DFT results

amorphous Sc2Sn2O7 on 4H-SiC | r2SCAN with hybrid band edges (remark: a learned potential made the glass) | valence band discontinuity ΔE$_v$ (positive if higher in 4H-SiC) 2.143 eV
anti-B-sesquioxide-type Mg3N2 (C2/m) | hybrid DFT (HSE06) | calculated bandgap energy 2.66 eV; vs experimental value: Mg3N2 (Ia-3): band gap = 2.8 eV
O$_9$Pb$_3$SrTa$_2$ (P6$_3$/m) | DFT (PBEsol) | mean atomic volume 15.8 Å3/atom
cubic inverse perovskite Ca$_3$GeO, conduction electrons | r2SCAN + spin-orbit coupling (remark: The undoped crystal's own electrons and holes change the coefficient by 10 μV/K or more up to 10¹⁹ per cm³ at 600 K and up to 10¹⁹ at 900 K, and the second set's often at heavier doping and lower temperature too. Those values, of which some even have their sign reversed, hang on the gap, and on giving electrons and holes the same relaxation time. r2SCAN usually makes a gap too narrow. HSE06 gives these bands a gap of 0.44 eV) | peak relaxation-time-normalized power factor at room temperature 4.5 ×10¹⁰ W/(m K² s) | peak relaxation-time-normalized power factor at 600 K 12 ×10¹⁰ W/(m K² s) | peak relaxation-time-normalized power factor at 900 K 21 ×10¹⁰ W/(m K² s)
CsTe$_8$Y$_5$ (C2/m) | r2SCAN+rVV10 | hull distance 6 meV per atom | E$_{coh}$ per atom 4.72 eV per atom | ρ$_{calc}$ 5.18 g/cm3 | formation energy per atom including spin-orbit coupling -1.675 eV per atom
bismite (Bi$_2$O$_3$), Bi-site vacancy ($\mathrm{V_{Bi}}$), site 4e at 0.02 0.18 0.36, in the growth that favours it most | r2SCAN with HSE06 band edges (remark: further charges may be stable) | formation energy at the VBM for charge state +3 2.45 eV | formation energy at the VBM for charge state +2 2.17 eV | formation energy at the VBM for charge state +1 3.10 eV | formation energy at the VBM for charge state 0 3.78 eV | formation energy at the VBM for charge state -1 4.49 eV | formation energy at the VBM for charge state -2 5.49 eV
AgCo$_2$Ru (P3m1), at 3 GPa | PET-OMat-S (machine-learned potential) | mean atomic volume 13.2 Å3/atom
Mn2Cu5Ni5 (Pmc21), 2 + 2 superlattice | DFT (r2SCAN) | ρ$_{calc}$ 8.700 g/cm3 | mean NN distance 2.464 Å | lattice parameter a 4.111 Å | lattice parameter b 5.196 Å | unit cell dimension c 12.89 Å | mean Cu–neighbor distance (12 nearest neighbors) 2.539 Å
CuSn$_4$Ti (P4/mcc) | DFT (r2SCAN) | magnetic moment per atom 0.19 Bohr magnetons per atom
monoclinic CaGa$_2$O$_4$, Ca-on-Ga antisite defect ($\mathrm{Ca_{Ga}}$), site 4e at 0.3 0.1 0.89 | r2SCAN with HSE06 band edges (remark: further charges may be stable) | zero-phonon line (ZPL) for electron capture at q = 0 3.53 eV | E$_{rel}$ (e⁻ capture at q = 0) 1.46 eV | mean phonon energy ħω for electron capture at q = 0 50 meV | lower-bound estimate of the Huang–Rhys parameter S for electron trapping in charge state 0 29.2 | classical barrier for nonradiative electron capture in the 0 charge state 0.73 eV | emission maximum assuming radiative electron capture by a center of charge 0 2.07 eV
La2Ir2Ga (Immm) | DFT (r2SCAN) | Ga quadrupolar coupling magnitude 44.3 MHz | highest-frequency Ga NQR line 22.6 MHz
TlPO3 (P-421c) | DFT (r2SCAN) | P-site V$_{zz}$ -7.97 ×10²¹ V/m² | asymmetry parameter of the electric field gradient at P 0.64
Mg$_2$NOY$_6$ (Fm-3m) | DFT (r2SCAN) | free-carrier plasma frequency 2.35 eV | √⟨v_F²⟩ 3.27 ×10⁵ m/s | ρλ 30.7 ×10⁻¹⁶ Ω m²
Co2MnSi0.75Sn0.25 (Fm-3m), random alloy | DFT (r2SCAN) | average nearest-neighbor distance d(Co–Si) 2.43 Å | average nearest-neighbor distance d(Co–Sn) 2.54 Å
FeIrLa$_2$Si$_4$ (Amm2) | DFT (r2SCAN) (remark: The state that began with all its spins parallel has lost its moments, and lies 47 meV per spin above this order in r2SCAN, which is far less than parallel spins do in the model. So its spins don't follow the model, and none of these values can be relied on) | Néel temperature 347 K | mean-field estimate of the ordering temperature 481 K | T$_{CW}$ -498 K | total magnon bandwidth W$_{mag}$ 226 meV | maximum magnon propagation speed 130 km/s | slowest spin-wave velocity v$_{sw}$ 77 km/s
C24H18N6 (P-1) | r2SCAN+rVV10 | electron DOS mass m$_{de}$ 2.1 m0 | effective density of states at the conduction band edge at room temperature 7.5e+19 cm^-3 | energy separation to the next conduction band 2.57 eV | hole effective mass 2.1 m0 | hole DOS mass m$_{dh}$ 3.4 m0 | effective valence band density of states (300 K) 1.6e+20 cm^-3
C$_{26}$H$_{18}$Cl$_2$N$_2$Pd (P-1) | r2SCAN+rVV10 | ΔE(VB1–VB2) 0.10 eV
Al$_3$Mo$_4$ (I4/mmm) | DFT (r2SCAN) | formation energy per atom -0.23 eV per atom
C$_{10}$H$_8$F$_3$LiN$_4$O (P-1) | r2SCAN+rVV10 | calculated bandgap energy 3.66 eV
GeHfSe (P4/nmm) | DFT (r2SCAN) (remark: metallic, and in good metals electrons carry most of the heat) | electronic thermal conductivity from the Wiedemann–Franz law at room temperature 36 W/m·K | bulk/shear modulus ratio 1.48 | longitudinal elastic wave velocity (v$_l$) 4.80 km/s | transverse speed of sound 2.86 km/s | mean sound speed 3.16 km/s | T$_{Debye}$ 354 K | κ$_{min}$ 0.83 W/m·K
CrAs2 (C2/m), +3% uniaxial strain along [001] | hybrid DFT (HSE06) | mean atomic volume 14.9 Å3/atom
Al$_2$Au$_3$Cu (P4mm) | DFT (r2SCAN) | ρ$_{calc}$ 12.71 g/cm3 | decomposition energy ΔE$_d$ (compound minus competing phases) 12 meV per atom | E$_{coh}$ per atom 3.86 eV per atom | density of states at the Fermi level 0.23 per eV per atom
AsCaFe$_2$N (Cmcm) | r2SCAN + spin-orbit coupling | anisotropy constant K 2.15 MJ/m³ | magnetic anisotropy energy (MAE) 0.48 meV per magnetic atom
EuAl3(BO3)4 (C2), at 600 K | DFT (r2SCAN) | median free path ℓ of the phonons that carry heat 3.2 nm | median speed of heat-carrying phonons 3.0 km/s | median lifetime of heat-carrying phonons 0.97 ps
Bi$_3$NbO$_7$ (P-1), Bi-site vacancy ($\mathrm{V_{Bi}}$), site 2i at 0.27 0.54 0.87, in the growth that favours it most | r2SCAN with HSE06 band edges (remark: By its imaginary polar vibration the perfect crystal would distort at 0 K, and these numbers are for the undistorted form) | formation energy at the VBM for charge state +2 1.94 eV | formation energy at the VBM for charge state +1 2.58 eV | formation energy at the VBM for charge state -3 5.65 eV
Al$_3$Cs$_2$F$_{12}$Li (R-3m), O at the F position ($\mathrm{O_{F}}$), site 18h at 0.13 0.87 0.18 | r2SCAN with HSE06 band edges | emission linewidth at room temperature for electron capture by the 0 charge state 0.94 eV
Be$_2$Se$_4$TeZn$_3$ (R3m), -3% biaxial strain in the (11-20) plane, other dimensions held | DFT (PBEsol) (remark: without LO-TO splitting) | ω$_{max}$(Γ) 583 1/cm
GaS (Fmm2) | HSE06+D3 | mean atomic volume 22.1 Å3/atom; vs experimental value: GaS (P63/mmc): volume = 21.57 Å³/atom (diffraction)
(0 0 1) CoFeO$_5$P surface (Pnma), terminated by 2 O, with Fe beneath | r2SCAN+U | tensile surface stress τ averaged over in-plane directions 2.5 N/m
MnTe$_2$ (R-3m), -2.4% biaxial strain in the (0001) plane | rev-vdW-DF2 | density of states N(E) averaged over approximately E$_F$ ± 0.2 eV 0.697 states/eV per atom | spin polarization near the Fermi level -22.96 % | maximum spin magnetic moment on a single atom 2.767 Bohr magnetons | E$_{strain}$ 5.001 meV per atom | mean biaxial stress (tension positive) -1.202 GPa; vs experimental value: unstrained MnTe2 (Pa-3): ordered moment = 4.28 μB (for Mn, 4 K, neutron diffraction)
Sc4Bi2SbAs (P2/m) | r2SCAN+rVV10 | scandium 3d density of states at the Fermi energy per eV per scandium atom 0.22 | bismuth 6s density of states at the Fermi energy per eV per bismuth atom 0.001 | bismuth 6p density of states at the Fermi energy per eV per bismuth atom 0.11 | antimony 5s density of states at the Fermi energy per eV per antimony atom 0.001 | antimony 5p density of states at the Fermi energy per eV per antimony atom 0.074 | arsenic 4s density of states at the Fermi energy per eV per arsenic atom 0.001
CaO$_8$Pu$_3$Rb$_4$ (R-3m) | DFT (r2SCAN) | total DOS at the Fermi energy calculated with SOC 0.52 per eV per atom